In2AlPAs2 (I-4m2) by LDA => effective mass of electrons 0.04 m_e
Zn2CdMg2O5 (Cm, monoclinic), V_O^0 (next to 1 Mg and 3 Zn), 30-atom supercell by PBE => theoretical E_gap (HOMO-LUMO) 0.000 eV
TiLaRbO4 (P4/nmm, tetragonal) by r2SCAN => magnetic moment per atom 0.00 μ_B/atom
zinc-blende BP (F-43m), -3% biaxial strain in the (111) plane by GW (G0W0@PBEsol) => theoretical lowest direct bandgap 3.744 eV; vs expt.: BP (F-43m): smallest direct gap = 4.25 eV (film, photo- and electroreflectance)
1T-HfS2 (P-3m1, trigonal) by r2SCAN+rVV10 => sliding energy barrier 2.25 meV/Å^2, interlayer slip barrier (harder-to-shear interface if there are two) 2.25 meV/Å^2
LiHF2 (I-42d, tetragonal) by PBE => volume per atom 11.2 Å³ per atom
Ni2Ac (Fd-3m, cubic) by r2SCAN => volume per atom 17.8 Å³ per atom
ZrLi2N2 (P-3m1, trigonal), +1.6% biaxial (0001) strain at constant perpendicular cell length by GW (G0W0@PBEsol) => theoretical E_gap 2.74 eV
(001) AlSc2N3 surface (I4/mmm, tetragonal), 19.6-Å-thick slab by PBE => surface energy per unit area 0.89 J/m²
Bi3CuTi3Li2 (P63/mcm, hexagonal) by PBEsol => full-QHA αV/3 at 300 K (PBEsol) 17.8 ppm/K, fraction of the positive thermal expansion canceled by negative-Grüneisen modes at 300 K (PBEsol) 0.0 %, mean linear CTE mismatch vs 21 × 10⁻⁶/K at 300 K (PBEsol) 4.7 ppm/K
TaTiO4 (C2/m, monoclinic) by r2SCAN+rVV10 => theoretical density 7.24 g cm⁻³, E_hull (compound itself excluded from the hull) -12 meV/atom, cohesive energy 7.30 eV atom⁻¹, density of states at the Fermi energy 0.23 per eV per atom
antifluorite Li2Te (Fm-3m, cubic), uniaxial strain ∥ [111]: +1.2% by GW (G0W0@PBE) => theoretical lowest direct bandgap 4.584 eV
ZrYB4 (Pmmm, orthorhombic) by PBEsol => speed of sound (longitudinal, polycrystalline) 9.165 km s⁻¹, transverse elastic wave velocity in the polycrystal 5.953 km s⁻¹, θD from elastic constants 876.6 K
shandite-type Sn2Ni3S2 by PBE => volume per atom 16.8 Å³ per atom; vs expt.: volume = 16.25 Å³/atom (diffraction)
Zr2TcRu (Fm-3m) by r2SCAN => theoretical density 9.10 g cm⁻³, cohesive energy 6.58 eV atom⁻¹, density of states at the Fermi energy 0.41 per eV per atom
Ni2LuB2C (I4/mmm, tetragonal) by PBEsol => E_f -0.54 eV atom⁻¹